{"formula": "TaRuO4", "sg": "I4_1md", "xc": "DFT-PBEsol", "remark": "doubtful; without LO-TO splitting", "highest optical phonon frequency at Γ [cm⁻¹]": 808}
{"formula": "Fm-3m ZrB12(111) on P-3m1 SrMg2Sb2(0001)", "xc": "r²SCAN+rVV10 with HSE06 band edges", "remark": "this method failed a lab check: a barrier's change between two metals on one substrate", "electron barrier height [eV]": 0.62, "hole barrier height [eV]": 0.68}
{"formula": "Mg2IrH7", "sg": "R-3m", "xc": "DFT-r2SCAN", "volume [A^3/atom]": 10.1}
{"formula": "amorphous As40Ge25Se35", "xc": "DFT-r2SCAN", "remark": "a learned potential made the glass", "static dielectric constant": 13.158}
{"formula": "GaOs2Sc", "sg": "Fm-3m", "xc": "DFT-r2SCAN", "bulk modulus K [GPa]": 210}
{"formula": "InNi2Tm4Ge4", "sg": "C2/m", "xc": "DFT-r2SCAN", "ε2^inter(3 eV)": 15, "ε2^inter(5 eV)": 9.5}
{"formula": "C14 V2Zr", "case": "(10-10) face, top layer Zr2V, then 2 V", "xc": "DFT-r2SCAN", "direction-averaged surface stress (tensile positive) [N/m]": 1.6}
{"formula": "TcRb2Cl5F", "sg": "I4mm", "xc": "r²SCAN+rVV10", "density of states effective mass for electrons [mₑ]": 15, "effective DOS Nc (T = 300 K) [per cm³]": 1.4e+21, "E(next same-spin CB) − E(lowest CB) [eV]": 0.07, "effective mass of a hole (m*h) [mₑ]": 3.2, "density of states effective mass of holes [mₑ]": 4.3, "valence band effective density of states Nv at room temperature [per cm³]": 2.2e+20}
{"formula": "monoclinic NbYbO4", "case": "at 300 K", "xc": "DFT-r2SCAN", "phonon frequency below which 50% of the heat is carried [cm⁻¹]": 68, "phonon frequency below which 90% of the heat is carried [cm⁻¹]": 301}
{"formula": "Ni5V3Sb5", "sg": "C2", "xc": "DFT-HSE06", "computed minimum direct band gap [eV]": 0.96, "computed Eg (with SOC) [eV]": 0.60, "computed minimum direct band gap with spin-orbit coupling [eV]": 0.94}
{"formula": "Mo2ThCsO8Cl", "sg": "P2_1/c", "xc": "DFT-r2SCAN", "energy above the convex hull [meV per atom]": 0.0, "crystal binding energy relative to isolated atoms [eV per atom]": 5.86, "theoretical density [g/cc]": 4.75, "formation energy with SOC [eV per atom]": -2.641}
{"formula": "Bi2SrBa2", "sg": "Cmc2_1", "case": "at 600 K", "xc": "r²SCAN+rVV10", "median mean free path (MFP) of heat-conducting phonons [nm]": 8.8, "median speed of heat-carrying phonons [km s⁻¹]": 1.3, "median lifetime of heat-carrying phonons [ps]": 5.2}
{"formula": "In6Rh", "sg": "P4/mmm", "xc": "DFT-HSE06", "density of states within about 0.4 eV of the Fermi energy [states/eV per atom]": 0.402}
{"formula": "P63/mmc Zn(0001) on P43212 ZnP2(001)", "xc": "r²SCAN+rVV10", "remark": "this method failed a lab check: work of separation", "W_sep [J m⁻²]": 0.79}
{"formula": "Cu2ScAlS4", "sg": "I-42m", "xc": "DFT-PBEsol", "conduction-band effective mass [mₑ]": 1.06}
{"formula": "Ti7HfN8", "sg": "Fm-3m", "xc": "PBEsol + SOC", "superconducting gap Δ [meV]": 1.5, "relative spread of the superconducting gap [%]": 40, "London magnetic penetration depth [nm]": 36, "coherence length [nm]": 54, "Sommerfeld constant γ including the electron-phonon factor (1 + λ) [mJ/(K² mol of formula units)]": 26, "density of states at the Fermi level for both spins [per eV per atom]": 0.40}
{"formula": "Ni2BaF6", "sg": "P-31m", "xc": "r²SCAN+U", "shear modulus μ [GPa]": 24, "elastic modulus (E) [GPa]": 64}
{"formula": "ZnRh2Ni2", "sg": "C2/m", "xc": "DFT-r2SCAN", "ε2^inter(0.5 eV)": 96, "ε2^inter(0.75 eV)": 74, "ε2^inter(1 eV)": 61, "ε2^inter(1.25 eV)": 54, "ε2^inter(1.5 eV)": 46, "ε2^inter(2 eV)": 30}
{"formula": "IrCeSi3", "sg": "I4mm", "xc": "DFT-r2SCAN", "computed band-gap energy [eV]": 0.00, "observed": "band gap 0 eV (a metal, no gap)"}
{"formula": "Tl2AsF5", "sg": "Cmcm", "xc": "r²SCAN+rVV10", "4p-projected electron count per As site in the occupied bands": 1.4, "DOS-weighted average of E − E_VBM over occupied As 4p states [eV]": -4.77, "2p-projected electron count per F site in the occupied bands": 5.6, "DOS-weighted average of E − E_VBM over occupied F 2p states [eV]": -3.69}
{"formula": "zinc blende Si0.5Ge0.5", "sg": "F-43m", "xc": "rSCAN", "hole effective mass (harmonic mean over directions) [mₑ]": 0.155}
{"formula": "Ru2ScSmSi2", "sg": "Pmn2_1", "xc": "DFT-r2SCAN", "theoretical density [g/cc]": 7.25, "energy above the convex hull of competing phases [meV per atom]": 69, "electronic density of states at the Fermi level N(EF) [per eV per atom]": 0.77}
{"formula": "ZnCu4Y", "sg": "F-43m", "xc": "DFT-r2SCAN", "CIELAB lightness L*": 84, "CIELAB a*": 1, "CIELAB b* (+ yellow, − blue)": 10, "chroma in the CIE L*a*b* colour space": 10}
{"formula": "VYB4", "sg": "Pbam", "xc": "DFT-PBEsol", "maximum phonon energy [meV]": 110}